Simulation summary

pyrite-type NiSe2 [Pa-3]
functional: vdW-DF3-opt2
mean atomic volume: 17.1 Å³/atom
lab value: volume 17.65 Å³/atom (diffraction)

γ-copper(I) bromide
functional: r2SCAN
mean atomic volume: 22.6 Å³/atom
lab value: volume 23.03 Å³/atom (diffraction)

terbium iron garnet (Tb3Fe5O12)
functional: BLYP
mean atomic volume: 12.5 Å³/atom
lab value: volume 12.02 Å³/atom (diffraction)

RhIrGe2 [P2_1/c], (2,2) superlattice
functional: r2SCAN
mean atomic volume: 15.3 Å³/atom

WTa2 [I4/mmm]
functional: EAM (force field)
mean atomic volume: 17.2 Å³/atom

AgTl3Cs2F12 [R-3m]
functional: r2SCAN
mean atomic volume: 20.0 Å³/atom

Nb2HfO5 [P-1]
functional: r2SCAN
mean atomic volume: 14.0 Å³/atom

Rh6WV [P4/mmm]
functional: PBEsol
mean atomic volume: 13.6 Å³/atom

GaZn2Sc [P3], spin polarization neglected
functional: r2SCAN
mean atomic volume: 16.9 Å³/atom

Ti2MgO4 [P4_1]
functional: r2SCAN+U
mean atomic volume: 11.2 Å³/atom

GaLiCs2F6 [Fm-3m]
functional: rev-vdW-DF2
mean atomic volume: 15.9 Å³/atom
lab value: GaLiCs2F6 (P-3m1): volume 17.20 Å³/atom (diffraction)

Al (aluminum) [R-3m], at 5 GPa
functional: SevenNet-0 (machine-learned potential)
mean atomic volume: 15.6 Å³/atom
lab value: Al (Fm-3m) at ambient pressure: volume 16.41 Å³/atom (diffraction)

CdZnBe2Se4 [Pc]
functional: PBEsol
mean atomic volume: 20.5 Å³/atom

InScTe2 [P-3m1], (1,1) superlattice
functional: optPBE-vdW
mean atomic volume: 32.3 Å³/atom

Rh4Co [R-3m]
functional: r2SCAN
mean atomic volume: 13.3 Å³/atom

SrBa4Ge2N6 [Cc]
functional: r2SCAN
mean atomic volume: 19.7 Å³/atom

HfLi2Br6 [P-31c]
functional: r2SCAN+rVV10
mean atomic volume: 26.4 Å³/atom

Ga2Cu2Se3S [C2]
functional: LDA
mean atomic volume: 20.5 Å³/atom

W4B [C2/m]
functional: r2SCAN
mean atomic volume: 13.9 Å³/atom

Ga2NP [P3m1], (10-10) plane strained biaxially by -1.2%
functional: PBEsol
mean atomic volume: 15.3 Å³/atom

CuAg3Si2Te6 [P-1]
functional: r2SCAN+rVV10
mean atomic volume: 29.4 Å³/atom

AlGa2InP4 [P3m1]
functional: GFN1-xTB (tight binding)
mean atomic volume: 22.9 Å³/atom

In4Co [P4/mmm]
functional: r2SCAN
mean atomic volume: 23.3 Å³/atom

MnTi6SnO16 [Cmm2]
functional: r2SCAN+U
mean atomic volume: 10.5 Å³/atom